Compound  Symmetry  System  Method  Remark  Result  experimental value
Hf4CoNiAs2  Pm, #6  -  r2SCAN  -  average QTAIM atomic volume of Hf 14.5 Å^3; average QTAIM atomic volume of Co 17.8 Å^3; average QTAIM atomic volume of Ni 17.8 Å^3; average QTAIM atomic volume of As 21.5 Å^3  -
calcium-titanium-magnesium glass (68 at.% Ca, 20 at.% Ti and 12 at.% Mg)  -  -  r2SCAN  a learned potential made the glass; the alloy has partly unmixed; not converged  thermopower S at T = 300 K 5.8 uV/K  -
ordered YGa0.2Al0.8 (110) surface  P4/mmm, #123  10.1 Å film  r2SCAN  -  mean nearest-neighbour distance 3.088 Å; film thickness measured between the outermost atomic centers 8.150 Å; shortest nearest-neighbor distance 3.049 Å  -
Cs3Y2PaS6  C2/m, #12  -  r2SCAN+rVV10  -  plasma frequency ω_p 1.49 eV; square root of the mean-square Fermi velocity 2.33 ×10⁵ m/s; ρ_0λ product 55.5 ×10⁻¹⁶ Ω m²; ħω_p,min 1.13 eV; largest intraband plasma frequency 1.65 eV; resistivity × MFP along the best axis 45.7 ×10⁻¹⁶ Ω m²  -
Zn3V4(PO4)6 (010) surface  P-1, #2  terminated by O (out of VO3), with VO2 (out of VO3) and P beneath  r2SCAN+U  -  surface formation energy 0.92 J m-2  -
AuGaI3Br  P1, #1  -  r2SCAN+rVV10 shifted to the HSE06 gap  -  refractive index n at 42° from [100] (λ = 589 nm) 2.10; n(589 nm) at 15° from c 2.19; n (λ = 589 nm, E at 42° to b) 2.33  -
Lu1.3Bi0.7Sn2O7  Fd-3m, #227  random mixed crystal  r2SCAN  -  average Lu–O nearest-neighbor distance 2.42 Å; average Bi–O nearest-neighbor distance 2.53 Å  -
Ag2GeS3  Cmc21, #36  -  HISS  -  calculated largest eigenvalue gap in the neighborhood of the Fermi level 2.362 eV; calculated energy gap between occupied and unoccupied states 2.362 eV  band gap 1.98 eV (optical absorption edge)
MnFe3Al4  P4/mmm, #123  -  r2SCAN  -  Im ε_inter at ħω = 0.5 eV 43; Im ε_inter at ħω = 0.75 eV 52; Im ε_inter at ħω = 1 eV 42; Im ε_inter at ħω = 1.25 eV 32; Im ε_inter at ħω = 1.5 eV 29; Im ε_inter at ħω = 2 eV 19  -
MoAl3  P63/mmc, #194  -  r2SCAN  -  E_f -0.17 eV/atom  -
VMnGaC  P-6m2, #187  -  rev-vdW-DF2  -  electronic density of states near the Fermi level (within about 0.2 eV) 0.800 states/eV per atom; DOS spin polarization near E_F 10.79 %; highest spin moment of any atom 1.164 μB  -
AlSb2O6  P321, #150  -  r2SCAN  -  E_f -1.93 eV/atom  -
β-Si3N4  -  Si-site Ge neighboring a H interstitial defect  HSE06  -  total magnetic moment in charge state +1 0 μB; total magnetic moment in charge state -1 0 μB  -
SnTe3O8  Ia-3, #206  -  r2SCAN  -  largest phonon frequency in the Brillouin zone 847 1/cm  -
Ta2Ru5P  Pbam, #55  -  r2SCAN  -  ρλ figure of merit along the worst transport axis 30.3 ×10⁻¹⁶ Ω m²  -
Sr4TeSe3  R-3m  -  SevenNet-l3i5 (machine-learned potential)  -  lowest zone-center optical phonon frequency (negative if imaginary) 49.50 1/cm  -
YMgPdZn  F-43m, #216  -  r2SCAN  metallic, and in good metals electrons carry most of the heat  Pugh ratio (K/G) 3.18; longitudinal sound velocity 4.31 km s⁻¹; speed of sound (transverse waves) 2.03 km s⁻¹; v_m 2.28 km s⁻¹; Debye temp. 253 K; amorphous limit of the lattice thermal conductivity 0.65 W/mK  -
Rb4Tc6S13  C2/c, #15  -  r2SCAN  -  m_h* at 7° from [10−1] 1.1 m0; m_h* (25° from a*) 6.2 m0; b-axis hole effective mass 6.7 m0  -
Mg2CdO3  Cc, #9  -  HSE06  -  electronic part of the relative permittivity (ε_el) 3.27; n 1.81; refractive index anisotropy (Δn) 0.006; reflectance in the transparent region below the gap 0.083; electronic dipole polarizability 8.11 Å³ per formula unit  -
ordered MgSiAs0.5P1.5  C2, #5  vacancy on the Mg sublattice  DD-RSH-CAM  further charges may be stable  ε(+3/+4) − E_v 0.35 eV; E_c − ε(+3/+4) 1.74 eV; ε(0/+3) − E_v 0.43 eV; E_c − ε(0/+3) 1.67 eV; ε(-1/0) − E_v 0.75 eV; E_c − ε(-1/0) 1.34 eV  -
AuIn2  Fm-3m, #225  +0.8% uniaxial strain along [111]  AM05  -  lowest zone-center optical phonon frequency (negative if imaginary) 117.5 1/cm  -
pyrite-type PtAs2 (100)/L-Mg2NF (001)  -  -  r2SCAN+rVV10  -  W_sep 0.921 J m-2; minimum interfacial distance 1.97 Å; interface dipole potential step ΔV 2.28 eV  -
RaGd2CoO5  Immm  -  r2SCAN+U  -  a-axis hole mass m_h,a 2.5 m0; c-axis hole effective mass 11 m0; b-axis hole effective mass 24 m0  -
LaRh6Sn4  P-6m2, #187  -  r2SCAN  -  Sn 5s electron count per atom (filled states) 1.3; normalized first moment of the occupied Sn 5s projected density of states about E_F -8.03 eV; Sn 5p electron count per atom (filled states) 2.5; normalized first moment of the occupied Sn 5p projected density of states about E_F -3.52 eV  -
Fr3TiF6  Immm, #71  -  HSE06  -  largest magnitude of the magnetisation integrated over one Ti-centred atomic sphere 0.72 μB  -
Ba2CaTeO6  Fm-3m  (111) surface  r2SCAN  -  surface formation energy 1.22 J m-2  -
SrSn3S4  Pm, #6  -  an optimally tuned hybrid (PBE-based, with a spin-orbit correction)  -  offset of the lowest direct gap above the band gap, calculated with the optimally tuned hybrid 0.00 eV  -
Ti4Ni3Ir  R-3m, #166  -  r2SCAN  -  DOS at the Fermi level (SOC included) 1.03 per eV per atom; spin-orbit-corrected cohesive energy E_coh 5.35 eV/atom  -
ZnAuO2  R-3m  -  r2SCAN  -  Fermi-level density of states 0.65 per eV per atom  -
MgIn2SnO6  R3, #146  neutral Xe interstitial defect, 40-atom cell, from the pure elements  WC  doubtful: it includes the strain energy of another functional's geometry  defect formation enthalpy ΔH_f 9.21 eV  -
ScHf2Ni2  P4/mbm  -  r2SCAN  -  average Bader charge of Sc 1.23 e; average Bader charge of Hf 1.14 e; average Bader charge of Ni -1.76 e  -
ZnBe3Se4  P-43m  temperature: 300  Boltzmann equation in PET-MAD, on a structure that the potential relaxed and DFT didn't  -  mean phonon thermal conductivity κ_ph at 300 K from the Peierls-Boltzmann equation with a learned interatomic potential 31.29 W/mK; lattice thermal conductivity (LTC) along the highest-LTC direction, MLFF-based BTE, 300 K 31.29 W/mK; LTC in the most thermally resistive direction at 300 K from the phonon Boltzmann equation with MLIP force constants 31.29 W/mK; κ_L anisotropy (max/min) at 300 K from the phonon BTE with an ML potential 1.00; MLIP-BTE average κ_lat at 300 K with no isotope scattering 36.02 W/mK; phonon ⟨Γ/ω⟩ at 300 K (MLIP, BTE) 0.47 %  -